DFT results

Formula & Space group & System & Method & Remark & Result & lab value \\
\hline
MoTi$_8$Si$_2$ & C2/m & - & DFT (r2SCAN) & - & density of states at the Fermi level 0.82 per eV per atom & - \\
Hf$_4$Ca$_3$SrO$_{12}$ & Pm & V$_{\mathrm{O}}$ defect, 1b site (0.09, 0.5, 0.49) & DD-RSH-CAM & further charges may be stable & (2+/+) CTL above the VBM 4.60 eV; (2+/+) CTL below the CBM 2.92 eV; (+/0) CTL above the VBM 5.44 eV; (+/0) CTL below the CBM 2.07 eV & - \\
NbPtGa & F-43m & +1% uniaxial strain along [001] & hybrid DFT (HSE06) & - & calculated E$_g$ 1.0 eV & - \\
Zr3Cu2Zn9 & Immm & - & DFT (r2SCAN) & - & unscreened plasma energy of the conduction electrons 3.44 eV; lowest of the three principal unscreened plasma energies 2.73 eV; lowest-energy plasmon 14.08 eV; negative of the ratio of the real to the imaginary part of the permittivity at 633 nm 0.14; solar absorptance at zero transmittance 42 %; daylight transmittance of a 10 nm film 27 % & - \\
Al$_2$SiS & I$\bar{4}$2d & - & DFT (r2SCAN) & - & ∂E$_g$/∂p -29.3 meV/GPa; calculated band-gap deformation potential dE_g/d ln V 2.10 eV; calculated direct-gap volume deformation potential a$_V$ 0.93 eV; hydrostatic bulk modulus 71.6 GPa & - \\
Zn$_4$P$_6$ON$_{12}$ & I$\bar{4}$3m & Al$_{\mathrm{Zn}}$ defect, in equilibrium with the host's decomposition products & r²SCAN with HSE06 band edges & - & defect formation energy at the valence band maximum (q = +1) -0.94 eV; defect formation energy at the valence band maximum (q = 0) 2.77 eV; defect formation energy at the valence band maximum (q = -1) 6.51 eV & - \\
Al$_2$MgSe$_4$ & P$\bar{4}$2m & - & r²SCAN+rVV10 & - & ΔE$_{hull}$ 18 meV/atom; cohesive energy 4.01 eV atom⁻¹; crystallographic density D$_x$ 3.75 g/cm^3 & - \\
W$_2$Sc$_4$Si$_3$C$_3$ & C2/c & - & DFT (r2SCAN) & - & electric field gradient V$_{zz}$ at W 4.29 ×10²¹ V/m²; EFG asymmetry (W) 0.30 & - \\
Be$_{15}$Cu$_8$Ta$_6$ & Fm$\bar{3}$m & - & DFT (r2SCAN) & - & proportion of the positive part of the thermal expansion coefficient α at 300 K cancelled by phonons with Grüneisen parameter γ < 0, from the r2SCAN functional 0.00 %; direction-averaged CLTE at 300 K (full QHA with r2SCAN) 9.3 10⁻⁶/K; estimated high-temperature thermal pressure coefficient (r2SCAN) 5.86 MPa/K & - \\
Be$_5$K$_2$As$_4$ & Cmcm & - & hybrid DFT (HSE06) & - & calculated E$_g$ 1.8 eV & - \\
m-gallium monotelluride & - & - & r²SCAN+rVV10 & - & gallium 4s occupation number per atom 1.2; centroid of the occupied Ga 4s PDOS (E$_{VBM}$ = 0) -6.62 eV; gallium 4p occupation number per atom 1.9; tellurium 5s occupation number per atom 1.7; centroid of the occupied Te 5s PDOS (E$_{VBM}$ = 0) -11.16 eV; tellurium 5p occupation number per atom 4.2 & - \\
Ru$_3$W & I4/mmm & - & DFT (r2SCAN) & - & wavelength of the reflectance dip 450 nm; reflectance at the local minimum of the reflection spectrum 64 % & - \\
YSnF7 & P21/c & electrons & r²SCAN + spin-orbit coupling & - & Seebeck coefficient at 900 K and a carrier concentration of 1e+18 cm⁻³ -610 μV/K; Seebeck coefficient at 900 K and a carrier concentration of 1e+19 cm⁻³ -412 μV/K; Seebeck coefficient at 900 K and a carrier concentration of 1e+20 cm⁻³ -221 μV/K; Seebeck coefficient at 900 K and a carrier concentration of 1e+21 cm⁻³ -57 μV/K & - \\
PbCl$_3$ & Fm$\bar{3}$m & - & DFT (PBEsol) & - & K$_0$ 28 GPa & - \\
RuGdPO & P4/nmm & - & DFT (r2SCAN) & - & formation energy from the elements -2.2 eV atom⁻¹ & - \\
Ca2LaScS4 & P2/m & - & DFT (r2SCAN) & - & shortest Sc–S bond length 2.73 Å; shortest Ca–S bond length 2.76 Å; shortest La–S bond length 2.86 Å & - \\
LaZn–4H-SiC(0001) interface & - & - & r²SCAN with HSE06 band edges & this method failed its lab check & electron Schottky barrier 1.30 eV; hole Schottky barrier 1.84 eV & - \\
C2H6Zn & P21/c & at 1 GPa & HSE06+BSE & - & binding energy of the lowest zero-momentum exciton 1.220 eV; lowest bright exciton energy 4.851 eV; refractive index at 589 nm including excitonic effects 1.923 & - \\
Cs2CuCl4 & Pnma & - & revPBE+D3 & in its own antiferromagnetic order & magnetization M 0.0 μ_B/atom & Cs2CuCl4 (I4/mmm): saturation moment per atom 0.1457 μB (along c, 2 K, magnetometry) \\
V5Sb(PO4)6 & P1 & - & r²SCAN+U & - & Bader partial charge averaged over V sites 2.06 e; Bader partial charge averaged over Sb sites 2.12 e; Bader partial charge averaged over P sites 3.89 e; Bader partial charge averaged over O sites -1.49 e & - \\
Zn$_6$Pd$_2$Pt & C2/m & ε$_{biax}$ = -2.25% in the (001) plane & DFT (r2SCAN) & - & distance from palladium to the furthest atom in its first coordination sphere 2.828 Å; strain perpendicular to the (001) plane 3.620 % & - \\
C9H11ClCu2O10 & Cmcm & - & r²SCAN+rVV10 & - & ⟨V$_{Bader}$⟩(Cu) 10.3 Å3; ⟨V$_{Bader}$⟩(H) 3.1 Å3; ⟨V$_{Bader}$⟩(C) 9.0 Å3; ⟨V$_{Bader}$⟩(O) 16.4 Å3; ⟨V$_{Bader}$⟩(Cl) 28.4 Å3 & - \\
ditantalum pentoxide & Cm & - & DFT (r2SCAN) & - & α$_e$ 4.16; e⁻ polaron binding energy 329 meV; m*$_{pol}$ (electron) 8.1 m0; Fröhlich electron-phonon coupling parameter for holes 3.91; hole-polaron binding energy E$_b$ 305 meV; polaronic hole mass 6.4 m0 & - \\
Ga$_2$InAs$_3$ & I$\bar{4}$m2 & - & DFT (r2SCAN) & - & formation energy from the elements -0.4 eV atom⁻¹ & - \\